At the r2SCAN level, Ti3C2S (P6_3/mmc, No. 194) shows an average net Bader charge per Ti atom of 1.71 e, an average net Bader charge per C atom of -1.93 e and an average net Bader charge per S atom of -1.26 e. According to TM, Y6Si3Te2S (C2/m, No. 12) has a calculated bandgap energy of 0.00 eV. At the PBEsol level, MoP (P-6m2) (+0.8% uniaxial strain along [1-100]) shows a minimum optical phonon frequency ω_min at the Γ point (imaginary modes negative) of 408.3 1/cm. According to MACE-MPA-0 (machine-learned potential), V3Hf4Ga (Pmmm, No. 47) (remark: without LO-TO splitting) has a maximum zone-center phonon frequency (no LO-TO splitting) of 157 1/cm. According to MS-B86bl, zinc-blende gallium nitride (uniaxially strained by -3% along [111]) has a V/N of 11.3 Å³/atom. In the lab, unstrained GaN (P63mc) shows a volume of 11.52 Å³/atom (diffraction). At the r2SCAN level, TiMnRuGe (I-4m2, No. 119) shows a L* (CIELAB colour) of 77, a CIE 1976 a* coordinate of 0.00, a CIELAB b* (+ yellow, − blue) of -1 and a CIE 1976 a,b chroma of 1. According to r2SCAN+rVV10 shifted to the HSE06 gap, Cu2NpCl6 (P2_1/c, No. 14) has a static index of refraction (electronic only) of 2.08, a high-frequency dielectric constant of 4.31, a refractive index at 589 nm of 2.36, a long-wavelength birefringence of 0.221, a refractive-index anisotropy at 589 nm of 0.495 and an absorption threshold for vertical transitions at α = 1 μm⁻¹ of 2.27 eV. According to r2SCAN, olivine magnesium orthosilicate has a specific heat capacity at constant volume cV (T = 298 K) of 0.829 J g⁻¹ K⁻¹. According to MS-PBEl, V2MoO6 (P-31m, No. 162) has a net magnetic moment μ of 0.44 Bohr magnetons per atom. At the r2SCAN level, BaCu4Al8 (I4/mmm, No. 139) shows a Drude plasma energy ħΩ_p of 4.57 eV, an RMS Fermi velocity of 7.27 ×10⁵ m/s, a ρλ of 18.2 ×10⁻¹⁶ Ω m², an ωp,min of 4.52 eV, a highest plasma frequency ωp in any direction of 4.66 eV and an electrical resistivity times electron mean free path (ρ·λ) for transport along the best axis of 17.7 ×10⁻¹⁶ Ω m². According to r2SCAN with HSE06 band edges, the Be_i defect in Be2PN3 (Cmc2_1, No. 36) has a charge-state transition level (2+/0) referenced to the VBM of 4.26 eV and a charge-state transition level (2+/0) under the CBM of 2.07 eV. According to r2SCAN, La2IrSi (Amm2, No. 38) has a La 5d PDOS per atom integrated over occupied states of 2.1, a centroid of the occupied La 5d PDOS (EF = 0) of -2.11 eV, a La 4f PDOS per atom integrated over occupied states of 0.2, a centroid of the occupied La 4f PDOS (EF = 0) of -1.58 eV, an Ir 5d PDOS per atom integrated over occupied states of 8.0 and a centroid of the occupied Ir 5d PDOS (EF = 0) of -2.60 eV. According to r2SCAN with HSE06 band edges, the N_O defect in zircon-type holmium arsenate (growth conditions giving the lowest defect formation energy) has a defect formation energy at the valence band maximum (q = +2) of 1.08 eV, a defect formation energy at the valence band maximum (q = +1) of 1.99 eV, a defect formation energy at the valence band maximum (q = 0) of 3.51 eV and a defect formation energy at the valence band maximum (q = -1) of 6.45 eV. At the r2SCAN level, Zr3Rh4Ge4 (Immm) shows a Drude plasma energy ħΩ_p of 3.01 eV, an RMS Fermi velocity of 3.29 ×10⁵ m/s, a ρλ of 20.4 ×10⁻¹⁶ Ω m², an ωp,min of 2.32 eV, a highest plasma frequency ωp in any direction of 3.95 eV and an electrical resistivity times electron mean free path (ρ·λ) for transport along the best axis of 12.9 ×10⁻¹⁶ Ω m². According to HSE06, Cu2GeTe2Se (Imm2, No. 44) has a calculated band gap with SOC of 0.00 eV. At the r2SCAN+rVV10 level, R-3m Ti5Al2C3(0001) on P-3m1 Ta2C(0001), fit 2 shows a separation work of 4.67 J/m2, a closest atomic contact across the interface of 2.72 angstrom and a work function difference (film minus the substrate) of -0.286 eV. According to r2SCAN, Zr4GaSnN2 (P-6m2) has a λ_dip (reflectance) of 660 nm and a R_min at the reflectivity dip of 51 %. According to r2SCAN, Rb3AgCd2F9 (P-3m1) has a Vzz(Ag) of 0.16 ×10²¹ V/m², an EFG asymmetry (Ag) of 0.00, a Vzz(Cd) of -0.42 ×10²¹ V/m² and an EFG asymmetry (Cd) of 0.00. At the r2SCAN level, hexagonal MnPtGa (P6_3/mmc, No. 194) shows a density of 11.75 g/cm^3, a decomposition energy ΔEd (compound minus competing phases) of -38 meV/atom, an E_coh of 4.57 eV per atom and a Fermi-level density of states of 0.30 per eV per atom. According to r2SCAN with HSE06 band edges, the Ca_i defect in Ca2Ta2O7 (calcium pyrotantalate) (C2/m, No. 12) (remark: further charges may be stable) has a zero-phonon line for hole capture in charge state +1 of 4.76 eV, a Franck–Condon shift for hole capture at charge +1 of 0.78 eV, a ⟨ħω⟩ (h⁺ capture, initial q = +1) of 75 meV, a Huang–Rhys factor S (lower bound, hole capture, q = +1) of 10.4, a classical activation barrier to radiationless hole capture at a centre of charge +1 of 5.05 eV and a PL peak position for radiative hole capture by the +1 charge state of 3.98 eV. At the r2SCAN level, the Si_As-V_As associate in cubic boron arsenide (F-43m, No. 216) (remark: Si_As–v_As(0) can rearrange into a lower defect; v_As(+1) can rearrange into a lower defect) shows a pairing energy for Si_As[−] + V_As[+] ⇌ (Si_As-V_As)[0] (positive = bound) of 0.45 eV. At the r2SCAN level, C26H36N2O4 (P-1, No. 2) shows a band gap Eg neglecting spin-orbit coupling (r2SCAN) of 2.67 eV. At the HSE06 level, Rb4Sc3PuTe8 (R-3m) shows a calculated bandgap energy of 1.59 eV. At the PET-OMat-S (machine-learned potential) level, AgCu4NiSn2 (Pmm2, No. 25) shows a V/N of 15.0 Å³/atom. At the r2SCAN level, Ca3Au7Si2 (P2/m, No. 10) shows a PDOS(EF) of calcium 3d orbitals per eV per atom of Ca of 0.26, a PDOS(EF) of gold 5d orbitals per eV per atom of Au of 0.073 and a PDOS(EF) of silicon 3p orbitals per eV per atom of Si of 0.45. At the r2SCAN level, V3Fe5 (Cmmm, No. 65) shows an ε″ (interband, 3 eV) of 25 and an ε″ (interband, 5 eV) of 8.1. At the B3PW91 level, C6H4ClN3 (P-1, No. 2) (at 1.5 GPa) shows a calculated minimum direct band gap of 4.101 eV. According to HSE06, PaSnN (P4/nmm, No. 129) has a largest unsigned sphere-projected magnetic moment among protactinium sites of 0.36 μB. At the r2SCAN level, Rb2PaO4 (I4/mmm) shows a current spin polarisation P of -99 %. At the PBEsol level, InAlPAs (P3m1, No. 156) (at 1 GPa) (remark: without LO-TO splitting) shows a maximum zone-center phonon frequency (no LO-TO splitting) of 414 1/cm. According to r2SCAN, the Mössbauer signal from 121Sb nuclei in Sc6Sb2TeSe3 (C2/m, No. 12) has an isomeric shift of Sb referred to InSb of 1.53 mm/s, an e²qQ for Sb of 0.23 mm/s, a Vzz(Sb) of -0.52 ×10²¹ V/m² and an EFG asymmetry (Sb) of 0.07. At the r2SCAN level, the La–Mg exchange defect in La4Mg7Ge6 (C2/m, No. 12) (charge: 0) shows an E_f (close antisite pair) of 2.06 eV.